Compound, Space group, System, Theory, Remark, Result, measured
Zn₀.₈₈₆Hg₀.₁₁₄Te, "F4̄3m, No. 216", random solid solution, hybrid DFT (HSE06), -, calculated band gap 1.97 eV, -
monoclinic CuAg₈Ga₂, "C2/m, No. 12", -, DFT (r2SCAN), -, nearest neighbours (Ag–Ga) 2.74 Å; nearest neighbours (Cu–Ag) 2.76 Å, -
tetragonal Sb₂CrO₂S₃, "I4/mmm, No. 139", -, DFT (r2SCAN), -, lowest optical phonon at the zone centre (negative if imaginary) 38.28 cm⁻¹, -
monoclinic Mg₄PdAg₅, "C2/m, No. 12", -, DFT (r2SCAN), -, absorption of a small sphere in water (400 to 700 nm) 24 μm²/μm³; absorption of a small sphere in water (700 to 1350 nm) 0.98 μm²/μm³, -
tetragonal La₂CuZn, "P4/mmm, No. 123", -, DFT (r2SCAN), -, quadrupole coupling size (Cu) 2.18 MHz; highest NQR line (Cu) 1.09 MHz; field gradient Vzz (Zn) -0.14 ×10²¹ V/m²; field gradient's asymmetry (Zn) 0.00; quadrupole coupling size (Zn) 0.400 MHz; highest NQR line (Zn) 0.120 MHz, -
Mn8SeTe7, P3m1, on the lattice of Zn8SeTe7, rVV10, -, net moment 2.34 μB/atom, -
"cubic SrO(100) on a monoclinic As₂Te₃(001) substrate, fit 2", -, -, r²SCAN+rVV10, -, work of separation 0.471 J/m²; shortest distance across 1.80 Å; interface dipole -1.64 eV, -
tetragonal AgZn₄Ga₄, "I4/mmm, No. 139", -, DFT (r2SCAN), -, volume 16.0 Å³/atom, -
orthorhombic Sc₂TeS₂, "Immm, No. 71", -, hybrid DFT (HSE06), -, calculated band gap 1.65 eV, -
hexagonal lanthana, "P3̄m1, No. 164", "Cuᵢ diffusion, q=+1", hybrid DFT (HSE06), -, migration barrier (within the (0 0 1) plane) 0.30 eV, -
Ca2BeSi2O7, P-421m, -, revTPSS, -, net moment 0.00 μB/atom, -
monoclinic CeTi₂O₆, "C2/c, No. 15", -, DFT (r2SCAN), -, energy of formation -3.42 eV/atom, "CeTi2O6 (C2/m): formation enthalpy -2949 kJ/mol (298 K, oxide melt drop solution calorimetry)"
monoclinic iron dititanate, "C2/c, No. 15", -, r²SCAN+U shifted to the HSE06 gap, -, calculated onset above band gap 0.09 eV; onset of direct absorption at 10 per μm 2.35 eV; direct absorption at 589 nm 4.4 per μm; efficiency of an ideal solar cell 0.5 μm thick by direct absorption 20.4 %, -
tetragonal Ca₂La₂Co, "P4/mmm, No. 123", -, DFT (r2SCAN), -, elastic constant (C11) 53.0 GPa; elastic constant (C12) 19.9 GPa; elastic constant (C13) 17.5 GPa; elastic constant (C33) 52.8 GPa; elastic constant (C44) 14.7 GPa; elastic constant (C66) 21.6 GPa, -
BaZn2Sn2, P4/nmm, -, PBEsol + spin-orbit coupling, -, superconducting gap 0.035 meV; London penetration depth 52 nm; coherence length 3500 nm; Sommerfeld coefficient with phonon enhancement 4.7 mJ/(K² mol of formula units); states of both spins at Fermi level 0.28 per eV per atom; plasma energy 4.5 eV, -
tetragonal Co₂TiGa, "P4/mmm, No. 123", -, DFT (r2SCAN), -, quadrupole coupling size (Ti) 4.80 MHz; highest NQR line (Ti) 1.03 MHz; field gradient Vzz (Ga) 5.70 ×10²¹ V/m²; field gradient's asymmetry (Ga) 0.00; quadrupole coupling size (Ga) 23.6 MHz; highest NQR line (Ga) 11.8 MHz, -
orthorhombic Rb₂CrF₅, "Pnma, No. 62", (001) surface, r²SCAN+rVV10, -, surface energy 0.30 J/m2, -
cubic TiTa₂Nb, "F4̄3m, No. 216", -, DFT (r2SCAN), -, unscreened plasma energy of free electrons 7.10 eV; lowest plasmon 13.84 eV; plasmonic quality −ε1/ε2 at 633 nm 0.21; sunlight absorbed by an opaque piece 35 %; daylight through a 10 nm film 34 %; mean interband ε2 from 800 to 2500 nm 27, -
monoclinic Rb₂ZrCl₂Br₄, "C2/m, No. 12", +2% [010] uniaxial strain, DFT (r2SCAN), -, volume 33.1 Å³/atom, -
tetragonal Ba₃PtO₄, "I4/mmm, No. 139", -, r²SCAN+rVV10, -, bulk modulus 96 GPa, -
orthorhombic TiNb₅Rh₆, "Immm, No. 71", -, DFT (r2SCAN), -, interband ε2 (0.5 eV) 79; interband ε2 (0.75 eV) 71; interband ε2 (1 eV) 60; interband ε2 (1.25 eV) 54; interband ε2 (1.5 eV) 44; interband ε2 (2 eV) 28, -
Si, C2/m, "neutral Si vacancy (site 2 of 3), 54-atom cell, from the pure elements", DFT (r2SCAN), doubtful, defect formation energy 3.79 eV, -
orthorhombic cyclooctasulfur monoxide, "Pca2₁, No. 29", -, r²SCAN+rVV10, -, volume 23.2 Å³/atom, volume 23.66 Å³/atom (diffraction)
hexagonal PdZn₂Al, "P6₃/mmc, No. 194", -, DFT (r2SCAN), -, states at the Fermi level 0.21 per eV per atom, -